DFT results

| Compound | Symmetry | Theory | Remark | Result | experimental value |
|---|---|---|---|---|---|
| Ba₃Ti₃O₆(BO₃)₂ | #157 | HSE | - | calculated least direct gap 4.61 eV | - |
| MnWO₃F₃ | #1 | r²SCAN+U | - | formation energy -2.47 eV/atom | - |
| CsSbO₃ | #148 | r²SCAN, of the electrons alone, at long wavelengths | - | refractive index 1.728; birefringence 0.108 | - |
| beta′-MgAg | - | GGA-PBEsol | - | volume 17.6 Å³/atom | volume 18.16 Å³/atom (diffraction) |
| HfFeSi | Pnma | r²SCAN+rVV10 | - | net magnetic moment 0.67 μB/atom | - |
| half-Heusler LiMgP | - | r²SCAN | - | static dielectric constant 10.7 | - |
| KCaSb | #62 | r²SCAN with spin-orbit coupling | - | spin splitting at the valence edge in r2SCAN 0.000 meV; Rashba coefficient of the valence edge in r2SCAN 0.00 eV Å; spin splitting at the conduction edge in r2SCAN 0.000 meV; Rashba coefficient of the conduction edge in r2SCAN 0.00 eV Å; valley splitting of the valence edge in r2SCAN 0.000 meV | - |
| Zr₇ZnP₈ | #225 | r²SCAN | - | volume 18.5 Å³/atom | - |
| Ba2SeO | P4/mmm | GGA-PBE | doubtful: the cell and its end members may not have kept one structure | energy of mixing from BaO and BaSe in the Fm-3m structure 299.2 meV/atom | - |
| CaRh₂P₂ | #139 | GGA-PBEsol | - | density 6.69 g/cm³; states at Fermi level 0.65 per eV per atom | - |
| KTlTe3 | C2/c | r²SCAN+rVV10 | - | formation energy -0.53 eV/atom | - |
| ordered Mo₀.₇₅W₀.₂₅ | #225 | GGA-PBEsol | - | density of states within about 0.4 eV of the Fermi level 0.586 states/eV per atom; shear modulus (Hill average) 134.8 GPa; Young's modulus (Hill average) 350.4 GPa; highest zone-centre vibration of the computed cell 228.6 cm⁻¹; energy of mixing from Mo and W in the Im-3m structure -4.632 meV/atom; Poisson's ratio (Hill average) 0.300 | - |